crystal & space group & system & functional & remark & result & observed \\
\hline
Y2CoNi4Si3 & P-4m2 & at 4 GPa & PET-OMat-S (machine-learned potential) & - & mean atomic volume 14.4 Å3/atom & - \\
cubic zinc sulfide (100)/monoclinic bismuth dioxide (100) heterointerface & - & - & r2SCAN+rVV10 with HSE06 band edges & - & valence band offset of ZnS with respect to BiO$_2$ 1.49 eV; conduction band offset of ZnS with respect to BiO$_2$ 2.59 eV & - \\
La$_3$SbS$_5$Cl$_2$ & Cc, No. 9 & - & r2SCAN+rVV10 & - & energy above the convex hull 0.0 meV per atom; cohesive energy per atom 5.18 eV per atom; ρ$_{calc}$ 4.59 g/cm³; DFT+SOC formation energy -2.137 eV per atom & - \\
Pd$_5$Au$_2$Al & I4/mmm, No. 139 & - & r2SCAN & - & ρλ along the worst axis 23.6 ×10⁻¹⁶ Ω m² & - \\
ordered Zr$_{0.5}$Ti$_{1.5}$N & Amm2, No. 38 & neutral Va$_{Ti}$ defect (site 2 of 2), 24-atom supercell & r2SCAN & - & N(E) within ~0.4 eV of E$_F$ 0.564 states/eV per atom & - \\
PtS2 & P63mc & - & r2SCAN+rVV10 & - & m$_n$* parallel to the (001) plane 0.33 mₑ; electron mass parallel to the c-axis 0.41 mₑ & - \\
TaTi$_2$ & Cmmm, No. 65 & - & SevenNet-l3i5 (machine-learned potential) & doubtful: it relaxed to a cell whose proportions differ from the given one's by over 8% & bulk modulus B$_0$ 128 GPa & - \\
Pt$_{10}$CuNi & P2/m, No. 10 & - & PBEsol+DMFT & - & max. long-lived d moment (PM state) 0.544 μ_B; largest instantaneous d-shell moment m$_{inst}$ 1.058 μ_B; ratio of the quasiparticle effective mass to the band mass 1.277 & - \\
La$_4$AlGe$_3$ & Pmm2, No. 25 & - & r2SCAN & - & N_5d(E$_F$) of La in states/(eV·La atom) 0.69; N_4f(E$_F$) of La in states/(eV·La atom) 0.071; N_3p(E$_F$) of Al in states/(eV·Al atom) 0.30; N_4s(E$_F$) of Ge in states/(eV·Ge atom) 0.022; N_4p(E$_F$) of Ge in states/(eV·Ge atom) 0.18 & - \\
Sr$_2$Au$_3$InGa$_4$ & P$\bar{4}$m2, No. 115 & - & r2SCAN & - & ρλ along the worst axis 26.3 ×10⁻¹⁶ Ω m² & - \\
LiPt2Au9 & P-3m1 & - & HISS & - & N(E) within ~0.4 eV of E$_F$ 0.240 states/eV per atom & - \\
Al2O3 & - & N migration by the interstitial mechanism, corundum, charge -3 & RPA+ on r2SCAN's orbitals & this method missed its lab check & migration barrier in all three dimensions 2.50 eV & - \\
Y$_3$IrSn$_3$ & C2/m, No. 12 & - & r2SCAN & - & ρλ along the worst axis 43.8 ×10⁻¹⁶ Ω m² & - \\
film of cubic lithium chloride (100) on orthorhombic copper antimony disulfide (001) & - & - & r2SCAN+rVV10 & - & W$_{sep}$ 0.289 J m⁻²; minimum distance across the interface d$_{min}$ 2.89 Å; interface dipole 0.276 eV & - \\
HgPb$_4$Se$_5$ & R$\bar{3}$m, No. 166 & - & MACE-MPA-0 (machine-learned potential) & - & mean atomic volume 28.9 Å3/atom & - \\
wurtzite GaN & P6$_3$mc, No. 186 & O$_{N}$-F$_{i}$ complex & r2SCAN & O_N–F_i(+2) can rearrange into a lower defect & metastable (+2/+1) defect level above the top of the valence band -0.51 eV & - \\
Fe$_3$Ni$_4$Ir & C2/m, No. 12 & - & r2SCAN & - & J$_s$ 1.56 T; spin polarisation at the Fermi level -38 % & - \\
triclinic C4H6CdClN3O3S & No. 2 & - & HSE06 & - & theoretical smallest valence-to-conduction band separation at the same k-point 6.30 eV; theoretical band gap including spin-orbit coupling 6.27 eV & - \\
Pd$_5$Pt & Cmmm, No. 65 & - & r2SCAN & - & abs. cross section per particle volume (small sphere in water, 400–700 nm) 13 μm²/μm³; abs. cross section per particle volume (small sphere in water, 700–1350 nm) 2.6 μm²/μm³ & - \\
CuV$_2$O$_6$ & P$\bar{1}$, No. 2 & - & r2SCAN & - & conduction-band effective mass at 43° to the b direction 3.1 mₑ; conduction-band effective mass 47° off the ac-plane normal 6.0 mₑ; electron effective mass along a direction 43° from [100] 28 mₑ & - \\
trigonal UK2Br6 & P-31m, no. 162 & - & r2SCAN+rVV10 & - & E$_{exfol}$ 7.2 meV Å⁻²; energy per atom required to isolate a layer from the bulk 44 meV per atom; interlayer binding energy for an energetically more favourable stacking 8.4 meV Å⁻² & - \\
tetragonal SrHfO3 & I4/mcm & +1.5% biaxial strain in the (100) plane & PBEsol & - & static dielectric constant 42.3 & unstrained SrHfO3 (orthorhombic perovskite, Pnma): static permittivity 26.2 (300 K, parallel-plate capacitance) \\
Ca$_2$MnGeO$_6$ & P2$_1$/c, No. 14 & T = 300 K & r2SCAN+U & - & frequency at 50% cumulative lattice thermal conductivity for 100 nm grains 113 cm⁻¹; frequency at 90% cumulative lattice thermal conductivity for 100 nm grains 296 cm⁻¹ & - \\
Ce2Ni4Ga3 & Cmce & - & r2SCAN & - & bulk modulus B$_0$ 119 GPa & - \\
Eu$_2$ScMoO$_6$ & P2$_1$/c, No. 14 & - & r2SCAN+U & - & Mo quadrupolar coupling magnitude 5.48 MHz; highest nuclear quadrupole resonance frequency of molybdenum 1.64 MHz & - \\
MnNi & Pmma, No. 51 & lattice fixed to that of MnPt & LDA (VWN) & - & total magnetic moment per atom 0.00 μB per atom & - \\
SiC & P4$_2$/mnm, No. 136 & - & HSE06 & - & lowest optical phonon frequency at Γ (imaginary shown as negative) 154.2 cm⁻¹ & - \\
Cu2HgGeSeS3 & Cm & - & r2SCAN & - & F$_{vib}$(50 K) 32 meV per atom; F$_{vib}$(100 K) 27 meV per atom; F$_{vib}$(200 K) 5 meV per atom; F$_{vib}$(298 K) -26 meV per atom; F$_{vib}$(600 K) -166 meV per atom; F$_{vib}$(1000 K) -411 meV per atom & - \\
Ba$_3$In$_2$TeO$_9$ & P$\bar{3}$m1, No. 164 & - & r2SCAN shifted to the HSE06 gap & - & theoretical absorption onset energy minus bandgap 0.87 eV; direct absorption edge (α = 10 μm⁻¹) 4.66 eV; direct absorption coefficient at 589 nm 0.86 per μm; ideal solar cell efficiency for a 0.5 μm thick absorber with direct absorption only 16.0 % & - \\
Sc2S3 & C2/m & N on S's site, site 4i at 0.26 0 0.76, in the growth that favours it most & r2SCAN with HSE06 band edges & - & defect formation energy at mid-gap 1.61 eV & - \\
Na$_2$Ti$_2$O$_5$ & C2/m, No. 12 & - & HSE06 & - & theoretical energy band gap 4.87 eV & - \\
TiIr$_3$/indium phosphide (110) & - & - & r2SCAN & - & interfacial energy γ 0.81 J m⁻² & - \\